1. Ru3Se5F2 (No. 29): r²SCAN+rVV10 magnetic moment 0.00 μ_B/atom
2. CuZnSnO4 (Imma): r²SCAN+U magnetic moment 0.00 μ_B/atom
3. gallium chromium selenide (GaCrSe3) (No. 62): r2SCAN magnetic moment 0.00 μ_B/atom
4. thallium chromium protactinium oxide (TlCrPa2O8) (No. 65): r2SCAN magnetic moment 0.00 μ_B/atom
5. iron vanadium oxide (Fe2V4O13) (No. 14): r²SCAN+U magnetic moment 0.00 μ_B/atom
6. neptunium plutonium sulfide (Np2PuS6) (No. 71): r2SCAN magnetic moment 1.11 μ_B/atom
7. neodymium iridium antimonide (NdIrSb) (No. 109): PBEsol magnetic moment 1.04 μ_B/atom
8. ordered In0.5Ga0.5Se (No. 160): r²SCAN+rVV10 magnetic moment 0.00 μ_B/atom
9. Fe2SiO3Se (P-1): r²SCAN+rVV10 magnetic moment 0.00 μ_B/atom
10. VSn2TaTe2Se6 (No. 6): v2-sregTM magnetic moment 0.10 μ_B/atom
11. Gd-Ni-Zn compound Gd2NiZn3 (No. 25): PBEsol magnetic moment 2.40 μ_B/atom
12. lead thorium nitride (PbTh2N2) (No. 139): r2SCAN magnetic moment 0.00 μ_B/atom
13. lithium silver oxide (Li5AgO4) (No. 12): r2SCAN magnetic moment 0.00 μ_B/atom
14. C6H7ClCoN2O3 (No. 14): r²SCAN+rVV10 magnetic moment 0.00 μ_B/atom
15. InPaO4 (Pbcn): r2SCAN magnetic moment 0.00 μ_B/atom
16. As2Te2Se (No. 166): rev-vdW-DF2 magnetic moment 0.00 μ_B/atom
17. manganese cadmium zinc oxide (MnCdZnO3) (No. 164): vdW-DF2 (remark: not the ground state) magnetic moment 0.82 μ_B/atom
18. manganese sulfide (MnS) (No. 194): LDA magnetic moment 0.00 μ_B/atom
19. BiAuSc2O6 (Cmmm): r²SCAN+rVV10 magnetic moment 0.00 μ_B/atom
20. Zr4Co3Ga (P4/mmm): r2SCAN magnetic moment 0.44 μ_B/atom
21. magnesium neptunium nitride (Mg3NpN4) (No. 139): r2SCAN magnetic moment 0.00 μ_B/atom
22. Sc-Ru-Sn compound ScRuSn (No. 189): r2SCAN magnetic moment 0.00 μ_B/atom
23. magnesium cobalt hydride (Mg2CoH6) (No. 225): r2SCAN (remark: the magnetic order is undecided) magnetic moment 0.07 μ_B/atom
24. Ti-Ni-Co compound TiNiCo2 (No. 123), P = 5 GPa: AM05 magnetic moment 0.39 μ_B/atom
25. Ba-Pt-Au compound Ba12Pt2Au5 (No. 12): r2SCAN magnetic moment 0.04 μ_B/atom
26. Sc2IrPt4AlB2 (No. 127): r2SCAN magnetic moment 0.00 μ_B/atom
27. Ba4Fe3S6F4 (Pnma): r2SCAN magnetic moment 0.00 μ_B/atom
28. silver chromium selenide (AgCrSe2) (No. 160): r2SCAN magnetic moment 0.00 μ_B/atom; vs measured: saturation moment per atom = 0.7 μB (hexagonal delafossite-type, polar R3m, single crystal, in a saturating field, pulsed-field magnetization)
29. Zr2NbCTe (No. 63): PBEsol magnetic moment 0.00 μ_B/atom
30. Nb-Co-Ru compound NbCoRu2 (No. 123): r2SCAN magnetic moment 0.00 μ_B/atom
31. Mn-Ru-Co-Al compound MnRuCoAl (No. 216): mBEEF magnetic moment 0.76 μ_B/atom
32. Li2NiP2S6 (No. 149): r2SCAN magnetic moment 0.00 μ_B/atom